Ruthenium
Electron affinity: 101 kJ/mol